Computed values

hybrid DFT (HSE06) predicts that TlMn$_{2}$SnO$_{6}$ (space group P1, No. 1) has a max abs(m) in Mn atomic spheres of 4.13 Bohr magnetons. DFT (r2SCAN) predicts that the (110) surface of SrMg3La2 (space group P4/mmm) (5.6 Å film) (remark: doubtful) has a N(E) within ~0.2 eV of E$_{F}$ of 0.695 states/eV per atom. DFT (r2SCAN) gives the (11-20) surface of La2Zn17 (space group R-3m) (ending in La2Zn5 over 2 Zn and, on the other side, ending in 2 Zn over Zn) a mean specific surface energy of 1.18 J/m² and a mean surface stress (f$_{xx}$ + f$_{yy}$)/2 (tension positive) of 1.1 N/m. DFT (r2SCAN) gives HfTi2Nb6Mo (space group R-3m) a magnetic moment of 0.00 μ_B/atom. hybrid DFT (HSE06) predicts that PdAuF$_{5}$ (space group P$\bar{1}$, No. 2) has a calculated direct band gap of 2.00 eV. DFT (r2SCAN) predicts that Zn2Au4Ce (space group I4/mmm) has an average Bader charge of Ce of 1.68 e, an average Bader charge of Au of -0.67 e and an average Bader charge of Zn of 0.49 e. r2SCAN + SOC predicts that electrons in Ca2MgAsP (space group Cmc21) has a largest ratio of power factor to scattering time at 300 K with a thermopower of at least 100 μV/K in magnitude of 4.4 ×10¹⁰ W/(m K² s) and a largest ratio of power factor to scattering time at 600 K with a thermopower of at least 100 μV/K in magnitude of 15 ×10¹⁰ W/(m K² s). DFT (r2SCAN) predicts that a configurationally random alloy of ZrHf (Hf fraction 0.25) (space group P6$_{3}$/mmc, No. 194) has a mixing energy of 2.0 meV per atom, an Ω (regular solution model) of 0.010 eV per shared site, a density of 8.08 g cm⁻³ and an excess volume relative to Vegard's law of 0.0 %. PET-OMat-S (machine-learned potential) gives an antimony substitutional on iron ($\mathrm{Sb_{Fe}}$) in FeCo$_{2}$Ga (space group Fm$\bar{3}$m, No. 225) (1/8 substitution) a substitutional energy of 1.24 eV. r2SCAN+rVV10 gives the tungsten mononitride (10$\bar{1}$0) [P$\bar{6}$m2]/barium antimonate (11$\bar{2}$0) [P$\bar{3}$1m] interface a shortest interatomic distance across the interface of 1.72 angstrom and an interfacial dipole shift of 0.05 eV. r2SCAN with HSE06 band edges gives a vacant magnesium site ($\mathrm{Va_{Mg}}$) in CaMgB$_{14}$ (space group Imma, No. 74) (optimal growth conditions for forming the defect) an E$_{form}$ (E$_{F}$ at midgap) of 1.53 eV. DFT (r2SCAN) predicts that HfRu on boron arsenide (110) has an interface energy per unit area of 0.85 J/m². WC gives ScMoSnN (space group P6$_{3}$mc, No. 186) (remark: doubtful: it includes the strain energy of another functional's geometry) a formation energy per atom of -0.84 eV/atom. DFT (r2SCAN) predicts that Ti$_{6}$Pb$_{2}$O (space group P$\bar{3}$m1, No. 164) has an absorption cross section per unit volume of a small sphere in water from 400 to 700 nm of 15 μm²/μm³ and an absorption cross section per unit volume of a small sphere in water from 700 to 1350 nm of 5.5 μm²/μm³. DFT (r2SCAN) gives Ru2HoP2 (space group I4/mmm) a 5d-projected electron count per Ho site in the occupied bands of 2.2, a normalized first moment of the occupied Ho 5d projected density of states about E$_{F}$ of -3.45 eV, a 4d-projected electron count per Ru site in the occupied bands of 7.4, a normalized first moment of the occupied Ru 4d projected density of states about E$_{F}$ of -3.30 eV, a 3p-projected electron count per P site in the occupied bands of 3.4 and a normalized first moment of the occupied P 3p projected density of states about E$_{F}$ of -5.61 eV. r2SCAN, on the structure from r2SCAN, of the electrons alone, at long wavelengths gives Ho$_{2}$O$_{2}$Se (space group I4/mmm, No. 139) a refractive index n (r2SCAN) of 2.362 and a birefringence Δn (r2SCAN) of 0.244. hybrid DFT (HSE06) predicts that Li$_{5}$Mn$_{3}$Fe$_{2}$O$_{10}$ (space group P$\bar{1}$, No. 2) has a calculated bandgap of 2.92 eV. HSE12 predicts that CoPtPd$_{2}$ (space group I$\bar{4}$m2, No. 119) has a calculated bandgap of 0.00 eV. DFT (r2SCAN) predicts that ZrNbMn$_{2}$ (space group P4/mmm, No. 123) has a max. atomic-sphere spin moment m$_{s}$ of 3.56 Bohr magnetons and an altermagnetic stabilisation energy, min E$_{other}$ − min E$_{AM}$ of -312 meV per magnetic atom. r2SCAN+U gives V$_{2}$O$_{3}$ (vanadium sesquioxide) (space group C2/c, No. 15) a bulk elastic modulus of 216 GPa. Measurements on V2O3 (R-3c) find a bulk modulus of 173.5 GPa. PBE+D3 predicts that AlB2-type terbium diboride has an atomic volume of 12.0 Å³ per atom. In experiments on it, the volume is 12.20 Å³/atom (diffraction). DFT (r2SCAN) predicts that Ni$_{4}$RhPt$_{5}$ (space group P4/mmm, No. 123) has a V$_{zz}$(Rh) of -2.00 ×10²¹ V/m² and an electric field gradient asymmetry η at the rhodium nucleus of 0.00. DFT (r2SCAN) gives InMnAg2S4 (space group I-4) a closest Mn–S contact distance of 2.34 angstrom, a closest In–S contact distance of 2.48 angstrom and a closest Ag–S contact distance of 2.52 angstrom. DFT-PBEsol gives NiCN$_{2}$ (nickel carbodiimide) (space group P6$_{3}$/mmc, No. 194) (same cell size and shape as PbCN$_{2}$) a magnetic moment of 0.49 μ_B/atom.